Bi(SeO3)Br (space group P212121)
functional: DFT-r2SCAN
formation energy: -1.0 eV atom⁻¹

NaTl2US4 (space group P2/m, No. 10)
functional: r2SCAN+rVV10
formation energy: -1.2 eV atom⁻¹

NaLaZr2O6 (space group R3, No. 146)
functional: DFT-HSE06
remark: doubtful: it includes the strain energy of another functional's geometry
formation energy: -3.4 eV atom⁻¹

GdThTe4 (space group Imm2)
functional: r2SCAN+rVV10
formation energy: -1.4 eV atom⁻¹

TaCuGe2 (space group P4/nmm, No. 129)
functional: WC
formation energy: -0.2 eV atom⁻¹

Zr3SiC (space group Cmcm)
functional: r2SCAN-L
remark: doubtful: it includes the strain energy of another functional's geometry
formation energy: -0.9 eV atom⁻¹

Cu3ZnAl2 (space group Imma, No. 74)
functional: AM05
remark: doubtful: it includes the strain energy of another functional's geometry
formation energy: -0.2 eV atom⁻¹

Zn2PbSe4 (space group I-4, No. 82)
functional: OFR2
remark: doubtful: it includes the strain energy of another functional's geometry
formation energy: -0.5 eV atom⁻¹

TiV12Mo6 (space group P-1, No. 2)
functional: DFT-r2SCAN
formation energy: -0.1 eV atom⁻¹

KFeO2 (space group Pbca)
functional: PBE+U
formation energy: -1.8 eV atom⁻¹
experiment: formation enthalpy = -691 kJ/mol (298 K, thermochemical tables)

Ti3Ru5Al4 (space group Pmm2, No. 25)
functional: MACE-MPA-0 (machine-learned potential)
formation energy: -0.6 eV atom⁻¹

Li2CaEuF8 (space group I-4, No. 82)
functional: DFT-r2SCAN
formation energy: -3.4 eV atom⁻¹